Ba$_2$CuO$_2$Br [R$\bar{3}$m, no. 166] by r²SCAN with spin–orbit coupling → bandgap (r2SCAN, SOC included) 2.53 eV
zirconium pyroarsenate (ZrAs$_2$O$_7$) [Pnnm, no. 58] by r²SCAN with spin–orbit coupling → bandgap (r2SCAN, SOC included) 4.32 eV
CaTi(PO$_4$)$_2$ [C2/m, no. 12] by r²SCAN with spin–orbit coupling → bandgap (r2SCAN, SOC included) 2.77 eV
Ca$_2$AlF$_7$ [Pnma, no. 62] by r²SCAN with spin–orbit coupling → bandgap (r2SCAN, SOC included) 8.17 eV
Cs$_{11}$Tl$_6$Cl$_{29}$ [C2/m, no. 12] by r²SCAN with spin–orbit coupling → bandgap (r2SCAN, SOC included) 1.77 eV
Cs3LaU2O9 [P-3m1] by r²SCAN with spin–orbit coupling → bandgap (r2SCAN, SOC included) 1.49 eV
C$_5$H$_{12}$F$_5$N$_2$P [Cc, no. 9] by r²SCAN with spin–orbit coupling → bandgap (r2SCAN, SOC included) 3.90 eV
C9H14Br2O2 [P-1] by r²SCAN with spin–orbit coupling → bandgap (r2SCAN, SOC included) 4.86 eV
K5Zr2F13 [C2/m] by r²SCAN with spin–orbit coupling → bandgap (r2SCAN, SOC included) 7.09 eV
I3Ir [C2/m] by r²SCAN with spin–orbit coupling → bandgap (r2SCAN, SOC included) 1.37 eV [experiment: band gap 1.49 eV (powder, 295 K, diffuse reflectance)]
LiBaGaO3 [Cmcm] by r²SCAN with spin–orbit coupling → bandgap (r2SCAN, SOC included) 3.98 eV
Au2Al2SeS3 [C2] by r²SCAN with spin–orbit coupling → bandgap (r2SCAN, SOC included) 2.10 eV
Rb$_3$Al$_2$Bi$_3$ [Cmcm, no. 63] by r²SCAN with spin–orbit coupling → bandgap (r2SCAN, SOC included) 0.53 eV
SiSb2 [Pbam] by r²SCAN with spin–orbit coupling → bandgap (r2SCAN, SOC included) 0.61 eV
C19H13IN2O2 [P21] by r²SCAN with spin–orbit coupling → bandgap (r2SCAN, SOC included) 2.74 eV
FrK$_2$H$_3$ [P$\bar{3}$m1, no. 164] by r²SCAN with spin–orbit coupling → bandgap (r2SCAN, SOC included) 2.71 eV